DFT results

formula  space group  case  theory  result  experiment
SbPoCl  #156  -  hybrid DFT (HSE06)  calculated energy band gap 0.90 eV  -
Sr3Sc2HfAs6  C2/m  -  r2SCAN+rVV10  DOS at E$_{F}$ with SOC 0.41 per eV per atom  -
zirconium monogermanide  #194  initial structure: wurtzite  DFT (r2SCAN)  V/N 25.3 Å3/atom  -
BaSn$_{2}$O$_{3}$  #52  -  r2SCAN shifted to the HSE06 gap  real part of the refractive index for E ∥ a at 589 nm 2.84; index of refraction for b-polarized light (589 nm) 2.61; index of refraction along c at a wavelength of 589 nm 2.65  -
Ga$_{4}$SnSb$_{2}$Se  #121  at 300 kelvin  r2SCAN+rVV10  phononic part of the thermal conductivity for heat flow along the crystallographic a axis 12 W/(m·K); b-axis lattice thermal conductivity 12 W/(m·K); LTC along the c-axis 9.6 W/(m·K)  -
NaY2SbO6  R3  -  DFT (r2SCAN)  energy above hull (E$_{hull}$) 63 meV per atom; cohesion energy 5.70 eV/atom; crystal density 5.11 g/cm^3; energy of formation including the spin-orbit interaction -2.802 eV/atom  -
alpha-lead(IV) oxide  -  [100] axis strained uniaxially by +1%  SCAN  V/N 13.8 Å3/atom  unstrained PbO2 (Pbcn): volume 13.49 Å³/atom (diffraction)
BaSr$_{2}$Ag  #62  -  DFT (r2SCAN)  energy above hull (E$_{hull}$) 18 meV per atom; cohesion energy 2.26 eV/atom; crystal density 3.83 g/cm^3  -